Calculated properties

r²SCAN gives CuIn3Sb2Te2 in P-4m2, No. 115 a density of 5.74 g/cc, a decomposition energy (negative if stable) of 11 meV/atom and a cohesive energy per atom of 2.88 eV atom⁻¹.

PET-MAD-S 1.6 (machine-learned potential) gives CaLi2S4Si in I-42m, No. 121 an elastic tensor component C44 of 27.88 GPa, a Voigt-Reuss-Hill Poisson ratio ν_VRH of 0.278, an isotropic aggregate VP of 5.916 km s⁻¹, a transverse elastic wave velocity in the polycrystal of 3.280 km s⁻¹ and a θD from the mean sound velocity of 405.5 K.

r2SCAN+U predicts that BaCaFe4O8 in P-31m, No. 162 has a pressure derivative of the highest mode frequency of 5.7 cm-1/GPa, a −d ln ω_max/d ln V of 0.73, a minimum mode Grüneisen parameter γ_min (ω ≥ 50 cm-1) of -1.3 and an elastic bulk modulus of 102 GPa.

GGA-PBEsol gives InLa2Si in P4/mmm, No. 123 (on the lattice of La2InGa) a ρ0λ along c of 20.48 10⁻¹⁶ Ω m².

r²SCAN predicts that Co5Pd in C2/m, No. 12 has a ρ × λ (worst axis) of 9.63 ×10⁻¹⁶ Ω m² and a transport spin polarization of 64 %.

r2SCAN with HSE06 band edges gives a largely disordered CaZr gate on hafnium oxide, with 4.5 O/nm² at the interface (remark: a learned potential made the glass; doubtful) a p-type SBH of 4.566 eV.

r²SCAN predicts that Cd2(BO3)F in Pnma has a me*[001] of 0.39 m_0, an electron m* (∥ a) of 0.40 m_0 and an electron effective mass along the b axis of 0.42 m_0.

r²SCAN predicts that Al3BrGe3Li4O12 in P-43n, No. 218 has an ω_max of 916 cm-1, a mean phonon frequency of 426 cm-1, a TD derived from the average phonon frequency of 817 K, a largest frequency gap in the phonon band structure of 62 cm-1, a vibrational zero-point energy of 79.2 meV/atom and a specific isochoric heat capacity cv at T = 298 K of 0.670 J g⁻¹ K⁻¹.

r²SCAN predicts that non-crystalline Co0.7Fe0.12B0.18 (remark: a learned potential made the glass) has a phonon heat capacity Cv(100 K) in the harmonic approximation of 0.230 J g⁻¹ K⁻¹, a phonon heat capacity Cv(150 K) in the harmonic approximation of 0.323 J g⁻¹ K⁻¹, a phonon heat capacity Cv(200 K) in the harmonic approximation of 0.379 J g⁻¹ K⁻¹, a phonon heat capacity Cv(250 K) in the harmonic approximation of 0.413 J g⁻¹ K⁻¹, a phonon heat capacity Cv(300 K) in the harmonic approximation of 0.435 J g⁻¹ K⁻¹ and a phonon heat capacity Cv(400 K) in the harmonic approximation of 0.460 J g⁻¹ K⁻¹.

r2SCAN+U+rVV10 gives CdCl4Mn in R-3m, No. 166 an effective density of states for holes at T = 300 K of 2e+20 per cm³, a VB1–VB2 splitting in the spin channel of the VBM of 0.00 eV and a splitting between the highest spin-up and highest spin-down valence states of 0.90 eV.

r2SCAN+U gives holmium orthochromite in Pnma, No. 62 an electric field gradient (EFG) Vzz at chromium nuclei of 0.91 ×10²¹ V/m², an asymmetry parameter of the electric field gradient at Cr of 0.58, an absolute value of the nuclear quadrupole coupling constant of chromium of 3.29 MHz and a highest NQR transition frequency for Cr of 1.73 MHz.

HSE06 predicts that Li4O10V5 in P1, No. 1 has a largest absolute integrated magnetization in any V atomic sphere of 1.50 μ_B.

HSE06 gives Zn 2p3/2 in ZnZr2 in I4/mmm, No. 139 a Fermi-level-referenced binding energy (BE) of 1018.36 eV.

r2SCAN+rVV10 predicts that the (103) surface of SrPdIn6 in P4/mmm has a surface formation energy of 0.82 J/m^2.

LDA gives rock salt sodium bromide in Fm-3m, No. 225 (+1% uniaxial strain along [110]) a theoretical band-gap energy of 4.01 eV. Measurements on unstrained NaBr (Fm-3m) find a band gap of 7.1 eV.

r2SCAN+rVV10 gives InSe3Y in R3m, No. 160 (at 600 K) a lattice thermal conductivity κL in the a direction of 3.9 W m-1 K-1, a lattice contribution to the b-axis thermal conductivity of 3.9 W m-1 K-1 and a κ_lat (c axis) of 0.83 W m-1 K-1.